{"compound": "orthorhombic Zr₂NiPd", "space_group": "Amm2, orthorhombic", "method": "DFT-r2SCAN", "distance to the convex hull [meV per atom]": 28, "crystal binding energy relative to isolated atoms [eV per atom]": 5.57, "N(EF) [per eV per atom]": 0.53, "unrenormalised electronic heat capacity coefficient [mJ/(mol K²)]": 5.00, "ρ_calc [g/cm³]": 8.08}
{"compound": "rhombohedral LiPbAs", "space_group": "R3̄m, rhombohedral", "method": "r2SCAN+rVV10", "distance to the convex hull [meV per atom]": 0.0, "crystal binding energy relative to isolated atoms [eV per atom]": 3.04, "N(EF) [per eV per atom]": 0.005, "unrenormalised electronic heat capacity coefficient [mJ/(mol K²)]": 0.036, "ρ_calc [g/cm³]": 6.63, "spin-orbit-corrected formation energy per atom [eV per atom]": -0.412}
{"compound": "Zr5Sb3", "space_group": "P63/mcm", "method": "DFT-r2SCAN", "distance to the convex hull [meV per atom]": 21, "crystal binding energy relative to isolated atoms [eV per atom]": 5.28, "N(EF) [per eV per atom]": 0.69, "unrenormalised electronic heat capacity coefficient [mJ/(mol K²)]": 13.12, "ρ_calc [g/cm³]": 7.55, "spin-orbit-corrected formation energy per atom [eV per atom]": -0.770, "lab value": "Sommerfeld coefficient = 24.08 mJ/(mol K²) (down to 0.4 K, from the heat capacity, on a polycrystal)"}
{"compound": "tetragonal ScPt₂Cu", "space_group": "P4/mmm, tetragonal", "method": "DFT-r2SCAN", "distance to the convex hull [meV per atom]": 0.0, "crystal binding energy relative to isolated atoms [eV per atom]": 5.77, "N(EF) [per eV per atom]": 0.16, "unrenormalised electronic heat capacity coefficient [mJ/(mol K²)]": 1.52, "ρ_calc [g/cm³]": 13.75, "spin-orbit-corrected formation energy per atom [eV per atom]": -0.929}
{"compound": "orthorhombic ThOs₂B₂", "space_group": "Fddd, orthorhombic", "method": "DFT-r2SCAN", "distance to the convex hull [meV per atom]": 0.0, "crystal binding energy relative to isolated atoms [eV per atom]": 7.49, "N(EF) [per eV per atom]": 0.27, "unrenormalised electronic heat capacity coefficient [mJ/(mol K²)]": 3.20, "ρ_calc [g/cm³]": 13.89, "spin-orbit-corrected formation energy per atom [eV per atom]": -0.567}
{"compound": "tetragonal MgPd₅Ga", "space_group": "P4/mmm, tetragonal", "method": "DFT-r2SCAN", "distance to the convex hull [meV per atom]": 76, "crystal binding energy relative to isolated atoms [eV per atom]": 4.06, "N(EF) [per eV per atom]": 0.43, "unrenormalised electronic heat capacity coefficient [mJ/(mol K²)]": 7.14, "ρ_calc [g/cm³]": 9.41}
{"compound": "Ca2Ni3IrSb4", "space_group": "P-4m2", "method": "DFT-r2SCAN", "distance to the convex hull [meV per atom]": 57, "crystal binding energy relative to isolated atoms [eV per atom]": 4.06, "N(EF) [per eV per atom]": 0.64, "unrenormalised electronic heat capacity coefficient [mJ/(mol K²)]": 15.0, "ρ_calc [g/cm³]": 7.74, "spin-orbit-corrected formation energy per atom [eV per atom]": -0.515}
{"compound": "rhombohedral Rb₁₂KO₇", "space_group": "R3̄, rhombohedral", "method": "r2SCAN+rVV10", "distance to the convex hull [meV per atom]": 119, "crystal binding energy relative to isolated atoms [eV per atom]": 2.56, "N(EF) [per eV per atom]": 0.50, "unrenormalised electronic heat capacity coefficient [mJ/(mol K²)]": 23.4, "ρ_calc [g/cm³]": 3.30}
{"compound": "orthorhombic Hf₃SiN", "space_group": "Cmcm, orthorhombic", "method": "DFT-r2SCAN", "distance to the convex hull [meV per atom]": 0.0, "crystal binding energy relative to isolated atoms [eV per atom]": 6.96, "N(EF) [per eV per atom]": 0.40, "unrenormalised electronic heat capacity coefficient [mJ/(mol K²)]": 4.70, "ρ_calc [g/cm³]": 12.13, "spin-orbit-corrected formation energy per atom [eV per atom]": -1.249}
{"compound": "orthorhombic MnTa₂S₅", "space_group": "Cmcm, orthorhombic", "method": "r2SCAN+rVV10", "distance to the convex hull [meV per atom]": 132, "crystal binding energy relative to isolated atoms [eV per atom]": 5.50, "N(EF) [per eV per atom]": 0.18, "unrenormalised electronic heat capacity coefficient [mJ/(mol K²)]": 3.36, "ρ_calc [g/cm³]": 5.83, "spin-orbit-corrected formation energy per atom [eV per atom]": -1.059}
{"compound": "tetragonal AcRhAsN", "space_group": "P4/nmm, tetragonal", "method": "DFT-r2SCAN", "distance to the convex hull [meV per atom]": 0.0, "crystal binding energy relative to isolated atoms [eV per atom]": 5.18, "N(EF) [per eV per atom]": 0.39, "unrenormalised electronic heat capacity coefficient [mJ/(mol K²)]": 3.72, "ρ_calc [g/cm³]": 9.60, "spin-orbit-corrected formation energy per atom [eV per atom]": -1.016}
{"compound": "tetragonal Mg₂WRh₃", "space_group": "P4/mmm, tetragonal", "method": "DFT-r2SCAN", "distance to the convex hull [meV per atom]": 90, "crystal binding energy relative to isolated atoms [eV per atom]": 4.97, "N(EF) [per eV per atom]": 0.62, "unrenormalised electronic heat capacity coefficient [mJ/(mol K²)]": 8.70, "ρ_calc [g/cm³]": 10.2, "spin-orbit-corrected formation energy per atom [eV per atom]": -0.348}
{"compound": "orthorhombic Cu₂SnTe₃", "space_group": "Fdd2, orthorhombic", "method": "r2SCAN+rVV10", "distance to the convex hull [meV per atom]": 20, "crystal binding energy relative to isolated atoms [eV per atom]": 3.35, "N(EF) [per eV per atom]": 0.05, "unrenormalised electronic heat capacity coefficient [mJ/(mol K²)]": 0.72, "ρ_calc [g/cm³]": 6.16, "spin-orbit-corrected formation energy per atom [eV per atom]": -0.143, "lab value": "Cu2SnTe3 (cubic, F-43m): density = 6.29 g/cm³ (X-ray density, X-ray diffraction); Cu2SnTe3 (phase not stated): formation enthalpy = -0.205 eV/atom (298 K, EMF)"}
{"compound": "orthorhombic Fe₂Ni₅Si", "space_group": "Pbam, orthorhombic", "method": "DFT-r2SCAN", "distance to the convex hull [meV per atom]": 78, "crystal binding energy relative to isolated atoms [eV per atom]": 4.85, "N(EF) [per eV per atom]": 0.81, "unrenormalised electronic heat capacity coefficient [mJ/(mol K²)]": 15.28, "ρ_calc [g/cm³]": 8.19}
{"compound": "orthorhombic LaMg₅", "space_group": "Cmmm, orthorhombic", "method": "DFT-r2SCAN", "distance to the convex hull [meV per atom]": 81, "crystal binding energy relative to isolated atoms [eV per atom]": 2.12, "N(EF) [per eV per atom]": 0.62, "unrenormalised electronic heat capacity coefficient [mJ/(mol K²)]": 8.70, "ρ_calc [g/cm³]": 2.79}
{"compound": "NbW2", "space_group": "Fmmm", "method": "DFT-r2SCAN", "distance to the convex hull [meV per atom]": 12, "crystal binding energy relative to isolated atoms [eV per atom]": 7.50, "N(EF) [per eV per atom]": 0.43, "unrenormalised electronic heat capacity coefficient [mJ/(mol K²)]": 3.06, "ρ_calc [g/cm³]": 15.47, "spin-orbit-corrected formation energy per atom [eV per atom]": -0.041}